Calculated properties

MoPd5 (space group Cmmm) by HSE06 => volume 14.8 Å³/atom
ordered Hg₀.₅Zn₀.₅Se (space group Cm, #8), P = 1 GPa by r2SCAN+SOC => volume 25.3 Å³/atom
Ba₂ZnPBi (space group Cmc2₁, #36) by PET-OMat-S (machine-learned potential) => volume 33.8 Å³/atom
Na₃Eu₃AlP₄ (space group P6₃mc, #186) by r2SCAN => volume 24.4 Å³/atom
ScNaO₂ (space group R3̄m, #166) by r2SCAN => volume 14.2 Å³/atom
silver indium selenide (AgInSe₂) (space group P3m1, #156) by r2SCAN+rVV10 => volume 27.9 Å³/atom [observed: AgInSe2 (I-42d): volume 27.27 Å³/atom (diffraction)]
La₂MgCu₄Al₃ (space group P4̄m2, #115) by r2SCAN => volume 19.3 Å³/atom
SrNiPdAlSi (space group Pma2, #28) by HSE06 => volume 18.1 Å³/atom
orthorhombic germanium selenide by r2SCAN => volume 24.8 Å³/atom [observed: volume 22.57 Å³/atom (diffraction)]
Ta₅Mn₃ (space group P4/mmm, #123), ε_[001] = +1.5%, uniaxial by MACE-MPA-0 (machine-learned potential) => volume 15.4 Å³/atom
6H-Ba₃ZnSb₂O₉ by r2SCAN+D3 => volume 14.2 Å³/atom [observed: volume 14.29 Å³/atom (diffraction)]
Sc₂InYN₄ (space group Cm, #8) by PET-OMat-S (machine-learned potential) => volume 12.7 Å³/atom
ordered PbSe₀.₅S₀.₅ (space group Amm2, #38) by r2SCAN+rVV10 => volume 27.1 Å³/atom
Al₄SiC₄ (space group Pnma, #62) by r2SCAN => volume 11.2 Å³/atom [observed: Al4SiC4 (P63mc): volume 11.20 Å³/atom (298 K, diffraction)]
NiRuCu3 (space group Imm2) by r2SCAN => volume 11.7 Å³/atom
Pt2Si (space group P63/mmc) by PBEsol => volume 14.6 Å³/atom [observed: Pt2Si (I4/mmm): volume 15.49 Å³/atom (diffraction)]
CaLiGa₃ (space group I4̄m2, #119) by r2SCAN+SOC => volume 19.4 Å³/atom
fluorite-type platinum dialuminide (space group Fm3̄m, #225), ε_[001] = -3.6%, uniaxial by r2SCAN => volume 17.0 Å³/atom [observed: unstrained PtAl2 (Fm-3m): volume 17.20 Å³/atom (diffraction)]
NiAg2Mn2O6 (space group R3), at 4 GPa by PBEsol => volume 10.8 Å³/atom
Hf₂Zr₅C₃N₄ (space group R3m, #160), P = 12 GPa by PET-OMat-S (machine-learned potential) => volume 11.8 Å³/atom
HfF4 (space group P42/m) by r2SCAN0 => volume 11.8 Å³/atom [observed: HfF4 (C2/c): volume 11.89 Å³/atom (diffraction)]
Sc₅Ge₃ (space group P6₃/mcm, #193) by optB88-vdW => volume 20.0 Å³/atom
rutile magnesium fluoride by vdW-DF3-opt2 => volume 11.1 Å³/atom [observed: volume 10.87 Å³/atom (diffraction)]
CaScTl6 (space group P4/mmm) by PBEsol => volume 25.5 Å³/atom
SrTh₃CN₃ (space group R3m, #160) by HSE06 => volume 18.2 Å³/atom
ordered Hf₀.₅Zr₁.₅Ni (space group P4mm, #99) by LDA => volume 17.2 Å³/atom
Zr2CuSb3 (space group P-4m2) by r2SCAN+rVV10 => volume 21.9 Å³/atom [observed: volume 22.51 Å³/atom (diffraction)]
CdRhNiIn (space group F4̄3m, #216) by r2SCAN+rVV10 => volume 15.5 Å³/atom
WCr₄Al (space group F4̄3m, #216) by r2SCAN => volume 12.6 Å³/atom
ZnMn2O4 (space group I41/amd) by optB86b-vdW => volume 10.8 Å³/atom [observed: volume 10.80 Å³/atom (diffraction)]
mercury gallium selenide (HgGa₂Se₄) (space group P4̄2m, #111) by LDA => volume 24.6 Å³/atom
AgMg₂GaSe₄ (space group Pmn2₁, #31) by r2SCAN => volume 25.7 Å³/atom